First-principles data

CsNaHgSe2 (space group I-4m2) by PET-OMat-S (machine-learned potential) => volume 32.2 Å³/atom
Ca$_{4}$ZnIn (space group P4/mmm) by optB88-vdW => volume 30.8 Å³/atom
YRh2 (space group Fd-3m) by r2SCAN => volume 17.6 Å³/atom; vs expt.: volume = 17.49 Å³/atom (diffraction)
Rb3AgNp2O9 (space group P-3m1) by r2SCAN => volume 16.2 Å³/atom
tetragonal URu₂Si₂ (space group I4/mmm, #139) by PBE => volume 16.5 Å³/atom; vs expt.: volume = 16.30 Å³/atom (diffraction)
Sm$_{11}$Ni$_{4}$In$_{9}$ (space group Cmmm) by r2SCAN => volume 24.8 Å³/atom
VMoF6 (space group P4/mmm) by r2SCAN (remark: doubtful: two programs disagree under PBEsol) => volume 15.8 Å³/atom
LaYCo (space group Immm) by LDA => volume 24.1 Å³/atom
TiRu$_{3}$Al$_{5}$ (space group Imm2) by r2SCAN => volume 16.7 Å³/atom
RhPdNi$_{2}$Ge$_{2}$ (space group P4mm) by HSE06 => volume 13.0 Å³/atom
TaNb2Mo13 (space group P4/mmm) by PBEsol => volume 15.7 Å³/atom
CdHg5Te6 (space group P3m1) by PET-OMAD-S (machine-learned potential) => volume 34.6 Å³/atom
Cd3HgBi4As4 (space group P3m1) by HSE06 => volume 27.0 Å³/atom
MgBeSn$_{2}$As$_{4}$ (space group I$\bar{4}$) by PBEsol => volume 24.5 Å³/atom
Cu2ZnSnTe2Se2 (space group C2) by HSEsol => volume 25.1 Å³/atom
Rb2PuSi3O9 (space group P63/m) by r2SCAN+U => volume 15.8 Å³/atom
Mg2HgZn5Se8 (space group P3m1) by HISS => volume 24.3 Å³/atom
Ag2V2O7 (space group C2/m) by r2SCAN => volume 13.7 Å³/atom
2H-tungsten(IV) telluride by r2SCAN+rVV10 => volume 25.8 Å³/atom
C$_{15}$H$_{9}$BrN$_{2}$O (space group P$\bar{1}$) by r2SCAN+rVV10 => volume 10.8 Å³/atom
Na$_{2}$Cu$_{2}$CrS$_{4}$ (space group Cm) by r2SCAN => volume 18.0 Å³/atom
Na$_{3}$LiSr$_{2}$O$_{4}$ (space group Cm), +2% isotropic strain within the (100) plane by MACE-MPA-0+D3(BJ) (machine-learned potential) => volume 14.9 Å³/atom
Cs2CdGe3Se8 (space group P212121) by r2SCAN+D3 => volume 31.3 Å³/atom; vs expt.: volume = 31.10 Å³/atom (293 K, diffraction)
MnCo$_{5}$Ga$_{4}$ (space group P4/mmm) by r2SCAN (remark: doubtful: the cell isn't fully relaxed) => volume 11.7 Å³/atom
RuRh5 (space group P2/m) by r2SCAN => volume 13.7 Å³/atom
Hf2ZrN (space group Cmmm) by HSE12s => volume 17.7 Å³/atom
Ti$_{2}$Bi (space group I4/mmm), +2% isotropic strain within the (100) plane by HISS => volume 19.8 Å³/atom
MgCuSTe (space group P4/mmm), external pressure of 1.5 GPa by HSE06 => volume 19.5 Å³/atom
MoNi$_{2}$Rh (space group Pnma) by r2SCAN => volume 12.4 Å³/atom
Cs$_{2}$PaF$_{6}$ (space group P$\bar{3}$m1) by r2SCAN+rVV10 => volume 20.3 Å³/atom
LaLuSe$_{3}$ (space group Pnma) by r2SCAN => volume 27.6 Å³/atom
BaRhZn3 (space group C2/m) by r2SCAN => volume 21.8 Å³/atom